Within rev-vdW-DF2, potassium metatantalate (KTaO3) in Pm-3m, cubic is found to have a mean atomic volume of 12.7 Å³ per atom. Measurements on KTaO3 (Pm-3m) find a volume of 12.69 Å³/atom (298 K, diffraction).
Within DFT-HSE06, wurtzite Si0.5Ge0.5 is found to have a calculated minimum vertical band gap of 1.132 eV.
SeO2 in P212121 was studied in DFT-HSE06, where its calculated min. direct gap equals 4.82 eV.
Within DFT-r2SCAN, MnCr5O16 in P21/c, monoclinic is found to have an E_form of -1.78 eV atom⁻¹.
Within an optimally tuned hybrid (PBE-based), chalcopyrite CuBS2 is found to have a tuned amount of Fock exchange in the short range of 24.9 % and a spatial spread of the Wannier orbital on which the hybrid functional is tuned of 3.80 Å².
Within DFT-PBE, fluorite-type CuAl2 in Fm-3m (remark: without LO-TO splitting) is found to have a top zone-centre optical mode of 272 cm^-1.
Ti2HfCN2 in P3m1, trigonal was studied in DFT-PBEsol, where its in-plane ρλ product equals 8.404 10⁻¹⁶ Ω m², its ρ_0 × λ (∥ c) equals 10.54 10⁻¹⁶ Ω m², its VRH Poisson's ratio equals 0.219, its polycrystalline P-wave velocity equals 7.912 km s⁻¹, its transverse elastic wave velocity in the polycrystal equals 4.748 km s⁻¹ and its Debye temperature Θ_D from the average sound velocity equals 719.5 K.
Within DFT-r2SCAN, AuNi2Si in Fm-3m, cubic is found to have a ρ of 11.34 g/cc, a mean nearest-neighbor separation of 2.535 Å, a unit-cell parameter a of 5.854 Å and an average distance from the Au site to its 8 nearest neighbors of 2.535 Å.
Ti3CdN in Pm-3m, cubic was studied in DFT-r2SCAN, where its highest magnetic moment on any atom equals 0.25 μ_B, its μ_0M equals 0.00 T, its absolute spin polarisation at the Fermi level equals 0.0 % and its lowest energy among non-FM spin configurations, referenced to FM equals -4.9 meV per magnetic atom.
The neutral Zn vacancy in ZnFe2HfO6 in R3, rhombohedral (40-atom cell) was studied in r2SCAN+rVV10, where its calculated widest gap in the density of states around E_F equals 0.842 eV and its calculated highest occupied to lowest unoccupied eigenvalue gap equals 0.842 eV.
Within DFT-PBEsol, cubic strontium difluoride in Fm-3m, cubic (-2.25% biaxial strain in the (001) plane) is found to have a static ε_r of 6.7. As measured, unstrained SrF2 (fluorite, Fm-3m) has a static permittivity of 6.5 (298 K).
Within r2SCAN+rVV10, bismuth orthophosphate (BiPO4) in C2/c, monoclinic is found to have an E_form of -2.11 eV atom⁻¹. In the lab, BiPO4 (monoclinic, P21/c) shows a formation enthalpy of -1173 kJ/mol.
Within DFT-PBE, AgCuO2 in C2/m, monoclinic is found to have a total magnetic moment per atom of 0.00 Bohr magnetons per atom.
TaRu2Al in P4/mmm, tetragonal was studied in DFT (LDA), where its density of states within about 0.2 eV of the Fermi energy equals 0.222 states/eV per atom and its ⟨v_F⟩ equals 4.941 10⁵ m/s.
Within DFT-r2SCAN, NaMn7O12 in Im-3, cubic is found to have a mean atomic volume of 9.7 Å³ per atom.
Within DFT-r2SCAN, Y2Mn2Co15 in R-3m, rhombohedral is found to have a highest magnetic moment on any atom of 3.48 μ_B, a μ_0M of 1.50 T, an absolute spin polarisation at the Fermi level of 46 % and a lowest energy among non-FM spin configurations, referenced to FM of 113 meV per magnetic atom.
Within DFT-PBE, Eu(OH)2·H2O in Pmc21 is found to have a ρ of 4.39 g/cc, an E_compound − E_competing phases of 8 meV/atom, a cohesive energy of the solid of 4.04 eV atom⁻¹ and a DOS(E_F) of 0.21 per eV per atom. As measured, Eu(OH)2(H2O) (phase not stated) has a density of 4.67 g/cm³.
Within G0W0@r2SCAN, potassium metaaluminate (KAlO2) in I-42d, tetragonal (start: r²SCAN) is found to have a smallest direct energy gap from single-shot GW with r²SCAN orbitals and eigenvalues of 7.30 eV and a difference between the direct and fundamental band gaps (G0W0 from r2SCAN) of 0.00 eV.
Within r2SCAN+rVV10, Ba2P2Se6 in P21/c is found to have an E_form of -1.22 eV atom⁻¹.
rutile ruthenia (+2.25% uniaxial strain along [110]) was studied in SevenNet-0 (machine-learned potential), where its energy difference ΔE with respect to the unstrained lattice equals 3.295 meV/atom and its axial stress under uniaxial loading (tensile positive) equals 4.469 GPa.
Sr2ScO3Cl in P4/nmm was studied in DFT-r2SCAN, where its E_form equals -3.33 eV atom⁻¹.
Ag2TcI6 in R-3, rhombohedral was studied in r2SCAN+rVV10, where its ρ equals 6.01 g/cc, its E_compound − E_competing phases equals -4 meV/atom and its cohesive energy of the solid equals 2.65 eV atom⁻¹.
Within r2SCAN+rVV10 with independent particles and G0W0's gap, where absorption reaches 1 per μm, niobium(IV) oxychloride (NbOCl2) in C2, monoclinic (gap: G0W0, wavelength: 589, thickness: 500) (remark: by direct transitions alone, 0.16 eV above the indirect gap) is found to have a photon energy at α = 1 × 10⁴ cm⁻¹ of 2.47 eV.
Within DFT-r2SCAN, BaMnZnP2 in I-4m2 is found to have a ρ of 4.98 g/cc, an E_compound − E_competing phases of 17 meV/atom and a cohesive energy of the solid of 3.63 eV atom⁻¹.